When LiBrO4·3H2O [P63mc] is calculated with r2SCAN+rVV10 (remark: without LO-TO splitting), the maximum zone-center phonon frequency (no LO-TO splitting) is 3681 cm⁻¹.

When ordered Mg0.5Zn0.5Se [P3m1] is calculated with HSE, the calculated electronic band gap is 2.75 eV.

When I4/mmm Ba3In2O6(001) on P42/nmc ZrO2(001) is calculated with r2SCAN+rVV10 with HSE06 band edges, the band offset VBM(film) − VBM(substrate) is 1.63 eV and the band offset CBM(film) − CBM(substrate) is -1.95 eV.

We ran HSE on Sn substituting for As in La2AsSe [I41/amd] (1 in 8) and found that its substitutional energy is 2.02 eV.

We ran GGA-PBEsol on calcite-type gallium orthoborate ([0001] axis strained uniaxially by +0.8%) and found that its min. optical phonon freq. at Γ (imag. as negative) is 213.1 cm⁻¹, its average lattice thermal conductivity at 300 K is 15.94 W/m·K, its κ_L perpendicular to c at 300 K is 15.68 W/m·K, its c-axis κ_lat at 300 K is 16.44 W/m·K and its orientation-averaged phonon thermal conductivity at 300 K for isotopically pure material is 16.19 W/m·K.

When P-3m1 PtS2(0001) on Fm-3m CaSe(100) is calculated with r2SCAN+rVV10 with HSE06 band edges, the band offset VBM(film) − VBM(substrate) is -0.460 eV and the band offset CBM(film) − CBM(substrate) is -2.11 eV.

When electrons in BeSnAsP [Cc] is calculated with HSE06 + spin-orbit coupling, the maximum power factor divided by relaxation time at 300 K is 8.9 ×10¹⁰ W/(m K² s), the maximum power factor divided by relaxation time at 600 K is 39 ×10¹⁰ W/(m K² s) and the maximum power factor divided by relaxation time at 900 K is 83 ×10¹⁰ W/(m K² s).

When cubic Li2Se(111) with a hexagonal Si3N4(10-10) overlayer is calculated with r2SCAN+rVV10, the work of separation per unit area is 1.93 J m-2, the shortest distance across the interface is 1.87 Å and the interface dipole is 3.92 eV.

When Pd2In3 [P-3m1] (+2% [11-20] uniaxial strain, lateral dimensions fixed) is calculated with r²SCAN (remark: doubtful: the k-mesh, or the interpolation on it, may be too coarse; without LO-TO splitting), the maximum zone-center phonon frequency (no LO-TO splitting) is 171 cm⁻¹.

When selenium oxydifluoride [P1] (3 GPa) is calculated with DFT-LDA, the atomic volume is 12.4 Å3/atom. As measured, SeOF2 (Pca21) at ambient pressure has a volume of 16.44 Å³/atom (diffraction).

We ran r2SCAN+rVV10 on K5Pb2S5 [C2/m] and found that its L* is 52, its colour parameter a* is -5, its b* value is 6 and its CIELAB chroma C* is 8.

When wurtzite aluminium arsenide is calculated with r2SCAN+rVV10, the bulk elastic modulus is 77 GPa. As measured, AlAs (zincblende, F-43m) has a bulk modulus of 77 GPa.

When NaLiPuCl5 [C2/c] is calculated with HSE, the calculated direct gap E_g^dir is 3.52 eV.

We ran r²SCAN on DyCu2Pb2 [I4/mmm] (remark: doubtful: it includes the strain energy of another functional's geometry) and found that its ΔH_f is -0.10 eV per atom.

When TiV2O6 [C2/m] is calculated with r2SCAN+U, the energy above hull (E_hull) is 91 meV/atom and the density is 3.61 g/cm3.

We ran PET-MAD-S 1.6 (machine-learned potential) on ordered In0.25Ga0.5Al0.25As [I-42m] and found that its atomic volume is 24.1 Å3/atom.